First-principles data

ScCrCo2Sb2 (Pmn21) | r2SCAN | shear modulus 63.4 GPa | modulus of elasticity 156 GPa | Poisson's ratio σ 0.23 | calculated density 7.13 g cm⁻³ | bulk modulus (K) 96.5 GPa | A^U 0.03
monoclinic tin iridium telluride (SnIrTe) (#4) | r2SCAN | shear modulus 72.3 GPa | modulus of elasticity 180 GPa | Poisson's ratio σ 0.24 | calculated density 10.7 g cm⁻³ | bulk modulus (K) 115 GPa | A^U 0.42
NiCr2O4 (I41/amd) | r2SCAN+U | shear modulus 63.9 GPa | modulus of elasticity 173 GPa | Poisson's ratio σ 0.35 | calculated density 5.21 g cm⁻³ | bulk modulus (K) 188 GPa | A^U 0.73 [measured: bulk modulus = 183 GPa (powder, 300 K, synchrotron XRD in helium-loaded diamond-anvil cell); NiCr2O4 (spinel, Fd-3m): density = 5.27 g/cm³]
Cu3GeO4 (R3m) | r2SCAN | shear modulus 36 GPa | modulus of elasticity 95 GPa
Ta11W (Cmmm) | r2SCAN | shear modulus 68.3 GPa | modulus of elasticity 185 GPa | Poisson's ratio σ 0.35 | calculated density 16.9 g cm⁻³ | bulk modulus (K) 209 GPa | A^U 0.05
Sr2YNbO6 (P21/c) | r2SCAN | shear modulus 78 GPa | modulus of elasticity 198 GPa
hexagonal ThHg2 intermetallic (#194) | r2SCAN | shear modulus 38.7 GPa | modulus of elasticity 101 GPa | Poisson's ratio σ 0.31 | calculated density 13.6 g cm⁻³ | bulk modulus (K) 86.0 GPa | A^U 0.29
orthorhombic vanadium ruthenium boride (VRuB4) (#59) | r2SCAN | shear modulus 237 GPa | modulus of elasticity 555 GPa
tetragonal La2Pd3ZnGa4 intermetallic (#115) | r2SCAN | shear modulus 20.0 GPa | modulus of elasticity 56.2 GPa | Poisson's ratio σ 0.41 | calculated density 7.95 g cm⁻³ | bulk modulus (K) 101 GPa | A^U 2.9
Sn3Sb2As (I4/mmm) | r2SCAN+rVV10 | shear modulus 36.0 GPa | modulus of elasticity 91.0 GPa | Poisson's ratio σ 0.26 | calculated density 6.95 g cm⁻³ | bulk modulus (K) 64.4 GPa | A^U 1.1
cubic Y4MgRh intermetallic (#216) | r2SCAN | shear modulus 23.3 GPa | modulus of elasticity 61.2 GPa | Poisson's ratio σ 0.31 | calculated density 4.89 g cm⁻³ | bulk modulus (K) 54.6 GPa | A^U 0.01
Si2TeS (P21/m) | r2SCAN+rVV10 | shear modulus 21 GPa | modulus of elasticity 51 GPa
tetragonal Nb2 O1 Si1 (#123) | r2SCAN | shear modulus 109 GPa | modulus of elasticity 273 GPa
cubic barium bismuth bromide (Ba21Bi8Br18) (#225) | r2SCAN | shear modulus 10 GPa | modulus of elasticity 25 GPa
monoclinic Nb2W8Mo intermetallic (#12) | r2SCAN | shear modulus 135 GPa | modulus of elasticity 349 GPa | Poisson's ratio σ 0.30 | calculated density 16.3 g cm⁻³ | bulk modulus (K) 286 GPa | A^U 0.09
monoclinic As2 Mn3 O8 (#14) | r2SCAN+U | shear modulus 31.8 GPa | modulus of elasticity 84.1 GPa | Poisson's ratio σ 0.32 | calculated density 4.32 g cm⁻³ | bulk modulus (K) 77.8 GPa | A^U 0.77
MnCo2Ga5 (R-3m) | r2SCAN | shear modulus 54 GPa | modulus of elasticity 137 GPa
trigonal Fe1 O6 Pt1 Sb1 (#163) | r2SCAN+U | shear modulus 94.1 GPa | modulus of elasticity 243 GPa | Poisson's ratio σ 0.29 | calculated density 7.86 g cm⁻³ | bulk modulus (K) 183 GPa | A^U 0.58
trigonal F6 Hg3 S2 Zr1 (#164) | r2SCAN | shear modulus 14.3 GPa | modulus of elasticity 37.5 GPa | Poisson's ratio σ 0.31 | calculated density 6.34 g cm⁻³ | bulk modulus (K) 27.7 GPa | A^U 1.6
tetragonal potassium lithium telluride (KLiTe) (#129) | r2SCAN+rVV10 | shear modulus 13.2 GPa | modulus of elasticity 33.0 GPa | Poisson's ratio σ 0.25 | calculated density 3.27 g cm⁻³ | bulk modulus (K) 22.3 GPa | A^U 0.44
Sc8CS4 (R-3m) | r2SCAN | shear modulus 53.9 GPa | modulus of elasticity 134 GPa | Poisson's ratio σ 0.24 | calculated density 3.36 g cm⁻³ | bulk modulus (K) 86.3 GPa | A^U 0.06
Mg4IrPt3 (P4/mmm) | r2SCAN | shear modulus 59.2 GPa | modulus of elasticity 156 GPa | Poisson's ratio σ 0.32 | calculated density 12 g cm⁻³ | bulk modulus (K) 142 GPa | A^U 2.0
BaAl2O4 (P-31m) | r2SCAN | shear modulus 45 GPa | modulus of elasticity 117 GPa
CoPdTeO6 (P-31c) | r2SCAN+U | shear modulus 70.6 GPa | modulus of elasticity 183 GPa | Poisson's ratio σ 0.29 | calculated density 6.45 g cm⁻³ | bulk modulus (K) 137 GPa | A^U 0.75
tetragonal magnesium indium gallium telluride (MgInGaTe4) (#82) | r2SCAN+rVV10 | shear modulus 16 GPa | modulus of elasticity 42 GPa
orthorhombic Na2 O6 Si2 Zn1 (#43) | r2SCAN | shear modulus 36.2 GPa | modulus of elasticity 90.9 GPa | Poisson's ratio σ 0.26 | calculated density 3.11 g cm⁻³ | bulk modulus (K) 61.2 GPa | A^U 0.95 [measured: density = 3.1 g/cm³ (zinc chkalovite)]
BaSrCa2Sb2O (I4mm) | r2SCAN+rVV10 | shear modulus 31.2 GPa | modulus of elasticity 76.4 GPa | Poisson's ratio σ 0.23 | calculated density 4.65 g cm⁻³ | bulk modulus (K) 45.8 GPa | A^U 0.48
trigonal potassium vanadium oxide (K3V5O14) (#157) | r2SCAN | shear modulus 20.9 GPa | modulus of elasticity 54.1 GPa | Poisson's ratio σ 0.29 | calculated density 3.02 g cm⁻³ | bulk modulus (K) 26.8 GPa | A^U 3.1
monoclinic CoNi2Sn4 intermetallic (#12) | r2SCAN | shear modulus 55 GPa | modulus of elasticity 143 GPa
tetragonal thallium cobalt chloride (Tl3CoCl5) (#140) | r2SCAN+U+rVV10 | shear modulus 10.7 GPa | modulus of elasticity 28.1 GPa | Poisson's ratio σ 0.31 | calculated density 5.75 g cm⁻³ | bulk modulus (K) 24.1 GPa | A^U 0.85
tetragonal niobium nickel germanide (Nb4NiGe) (#124) | r2SCAN | shear modulus 106 GPa | modulus of elasticity 269 GPa
rhombohedral potassium zirconium telluride (KZrTe2) (#160) | r2SCAN+rVV10 | shear modulus 21.4 GPa | modulus of elasticity 53.5 GPa | Poisson's ratio σ 0.25 | calculated density 5.16 g cm⁻³ | bulk modulus (K) 35.3 GPa